Computed values

At the r²SCAN level, Pt$_{5}$RhY$_{8}$ (space group I$\bar{4}$) (remark: metallic, and in good metals electrons carry most of the heat) shows a bulk over shear modulus of 4.87, a longitudinal sound speed of 3.51 km/s, a transverse sound speed of 1.41 km/s, a mean sound speed of 1.60 km/s, a Debye temperature of 166 K and a minimum lattice thermal conductivity of 0.43 W/(m K).

At the r²SCAN level, LiSbB$_{2}$O$_{6}$ (space group P2$_{1}$/c) shows an electron density of states mass of 1.4 m_e, an effective density of conduction states at 300 K of 4.2e+19 per cm³, a distance to the next conduction band of 0.68 eV, a hole mass of 5.8 m_e, a hole density of states mass of 10 m_e and an effective density of valence states at 300 K of 8.2e+20 per cm³.

At the r²SCAN level, the (0 0 1) surface of Bi$_{2}$PdFeZr$_{2}$ (space group I$\bar{4}$2d) (terminated by FePd over Zr$_{2}$Bi$_{2}$) shows a work function of 3.57 eV.

At the r²SCAN level, TaSbO$_{5}$ (space group C2/c) (300 K) shows a median free path (heat carriers) of 13 nm, a median speed (heat carriers) of 4.4 km/s and a median lifetime (heat carriers) of 2.7 ps.

At the r²SCAN+D3(BJ) level, C$_{5}$H$_{6}$O$_{2}$ (space group P2$_{1}$/c) (at 1.5 gigapascals) shows a lattice constant a of 8.591 Å, a lattice constant b of 10.47 Å, a lattice constant c of 10.91 Å, a density of 1.611 g/cm³, a mean distance to the nearest neighbour of 1.115 Å and a shortest distance from C to its first shell of neighbours of 1.079 Å. As measured, C5H6O2 (P21/c) has a = 9.1 Å (single crystal, 163 K, single-crystal X-ray diffraction, on the paper's own axes).

At the r²SCAN level, Sc$_{2}$PdBaSe$_{4}$ (space group Cmcm) shows a field gradient Vzz (Ba) of 4.99 ×10²¹ V/m², a field gradient's asymmetry (Ba) of 0.46, a quadrupole coupling size (Ba) of 28.5 MHz, a highest NQR line (Ba) of 14.7 MHz, a field gradient Vzz (Sc) of 1.35 ×10²¹ V/m² and a field gradient's asymmetry (Sc) of 0.60.

At the r²SCAN+rVV10 level, barium diselenide (BaSe$_{2}$) (space group C2/m) shows a field gradient Vzz (Ba) of 6.55 ×10²¹ V/m², a field gradient's asymmetry (Ba) of 0.07, a quadrupole coupling size (Ba) of 37.4 MHz, a highest NQR line (Ba) of 18.7 MHz, a field gradient Vzz (Se) of 55.9 ×10²¹ V/m² and a field gradient's asymmetry (Se) of 0.15.

At the r²SCAN with HSE06 band edges level, a holmium contact to gallium nitride (10$\bar{1}$0) (remark: this method failed its lab check; 4f levels left out) shows an electron barrier of 0.41 eV and a hole barrier of 2.74 eV.

According to r²SCAN, ErAu2 (space group I4/mmm) (remark: metallic, and in good metals electrons carry most of the heat) has a bulk over shear modulus of 2.60, a longitudinal sound speed of 3.38 km/s, a transverse sound speed of 1.70 km/s, a mean sound speed of 1.91 km/s, a Debye temperature of 209 K and a minimum lattice thermal conductivity of 0.51 W/(m K).

At the a learned potential, on slabs that it relaxed and DFT didn't level, Be$_{10}$Se$_{11}$ (space group C2/m) shows a mean surface energy of the equilibrium shape, from slabs that a learned potential relaxed and DFT didn't of 0.48 J/m², a share of the equilibrium shape on its main form of face, from slabs that a learned potential relaxed and DFT didn't of 58 %, a flatness of the equilibrium shape, from slabs that a learned potential relaxed and DFT didn't of 2.44, an elongation of the equilibrium shape, from slabs that a learned potential relaxed and DFT didn't of 1.4 and a sphericity of the equilibrium shape, from slabs that a learned potential relaxed and DFT didn't of 0.74.

According to r²SCAN, ZnMnS$_{2}$ (space group P3m1) (ferromagnetic (0001) planes stacked antiferromagnetically) has a net moment of 0.00 μB per atom.

At the optB88-vdW level, copper iron sulfide (CuFeS$_{2}$) (space group I$\bar{4}$) (ε = +4.5% along [001], all other strain components zero) shows a net moment of 0.00 μB per atom.

At the r²SCAN level, SrRbCsS$_{2}$O$_{8}$ (space group R3m) shows a density of 4.008 g/cm³, a mean distance to the nearest neighbour of 1.782 Å, a lattice constant a of 5.612 Å and a mean distance from the S site to its 4 nearest neighbours of 1.485 Å.

At the r²SCAN with spin–orbit coupling level, Li$_{3}$VO$_{4}$·8H$_{2}$O (space group P1) shows a valence spin splitting of 0.00 meV and a conduction spin splitting of 0.00 meV.

At the HSE06 level, PdZnCl$_{6}$ (space group P$\bar{3}$1c) shows a calculated least direct gap of 2.68 eV and a calculated band gap with spin-orbit coupling of 2.66 eV.

According to r²SCAN, a ruthenium diboride contact to Ga$_{2}$AsSb(001) has an interface energy of 1.33 J/m².

At the r²SCAN level, Be$_{2}$ZnSi$_{3}$N$_{6}$ (space group C222) shows a bulk modulus of 232 GPa.

At the r²SCAN shifted to the HSE06 gap with spin–orbit coupling level, K3Na3PbCl8 (space group R-3m) shows an onset of direct absorption at 1 per μm of 4.63 eV, a calculated onset above band gap of 0.23 eV, an onset of direct absorption at 10 per μm of 4.63 eV, a direct absorption at 589 nm of 0.00 per μm and an efficiency of an ideal solar cell 0.5 μm thick by direct absorption of 0.0 %.

At the r²SCAN+rVV10 shifted to the HSE06 gap level, ZrMgBa$_{2}$S$_{5}$ (space group Cmc2$_{1}$) shows a calculated onset above band gap of 0.46 eV, an onset of direct absorption at 10 per μm of 3.28 eV, a direct absorption at 589 nm of 0.022 per μm and an efficiency of an ideal solar cell 0.5 μm thick by direct absorption of 11.8 %.

At the r²SCAN level, Cu$_{3}$Ti (space group Pmmn) shows a net moment of 0.00 μB per atom.

According to r²SCAN, Pd$_{3}$Mg (space group Fm$\bar{3}$m) has an interband ε2 (0.5 eV) of 68, an interband ε2 (0.75 eV) of 54, an interband ε2 (1 eV) of 39, an interband ε2 (1.25 eV) of 26, an interband ε2 (1.5 eV) of 25 and an interband ε2 (2 eV) of 24.

At the r²SCAN+rVV10 level, Sr$_{8}$Sb$_{4}$OF$_{2}$ (space group I4/mmm) shows a shear modulus of 30.2 GPa, a Young's modulus of 74.5 GPa, a Poisson ratio of 0.23, a density of 4.79 g/cm³, a hydrostatic bulk modulus of 46.6 GPa and a universal anisotropy index of 0.24.

At the r²SCAN+rVV10 level, ZnRhBa$_{2}$ (space group R3m) shows an interband ε2 (3 eV) of 7.6 and an interband ε2 (5 eV) of 2.2.

According to r²SCAN, Al$_{3}$GaPt$_{2}$Sc$_{2}$ (space group Cm) has a mean Bader basin volume (Sc) of 11.5 Å³, a mean Bader basin volume (Pt) of 32.5 Å³, a mean Bader basin volume (Ga) of 18.3 Å³ and a mean Bader basin volume (Al) of 10.3 Å³.